{"compound": "TiNi2Al", "space_group": "Fm-3m", "system": "+1.6% biaxial strain in the (001) plane", "method": "MACE-MPA-0 (machine-learned potential)", "volume [Å³/atom]": 12.8}
{"compound": "alpha-MgH2", "space_group": "P4_2/mnm, No. 136", "experimental value": "volume 10.27 Å³/atom (diffraction)", "method": "r2SCAN", "volume [Å³/atom]": 10.0}
{"compound": "NaSr3MoO6", "space_group": "C2/c", "method": "r²SCAN+U", "volume [Å³/atom]": 14.3}
{"compound": "Co2 Pd1", "space_group": "I4/mmm, No. 139", "method": "r2SCAN", "volume [Å³/atom]": 12.3}
{"compound": "Bi6 Ca4 O13", "space_group": "Amm2, No. 38", "system": "external pressure of 20 GPa", "method": "PBEsol", "volume [Å³/atom]": 13.4}
{"compound": "B1 Ga1 O4 Sr1", "space_group": "Pnma, No. 62", "experimental value": "B1 Ga1 O4 Sr1 (Pccn): volume 14.18 Å³/atom (diffraction)", "method": "MACE-MPA-0 (machine-learned potential)", "volume [Å³/atom]": 12.1}
{"compound": "C8H4N2", "space_group": "P21/c", "system": "at 1 GPa", "experimental value": "C8H4N2 (P21/c) at ambient pressure: volume 11.77 Å³/atom (293 K, diffraction)", "method": "PET-OMat-S+D3(BJ) (machine-learned potential)", "volume [Å³/atom]": 10.3}
{"compound": "Zr4ZnAg3In4", "space_group": "Imm2", "method": "PET-MAD-S 1.6 (machine-learned potential)", "volume [Å³/atom]": 20.1}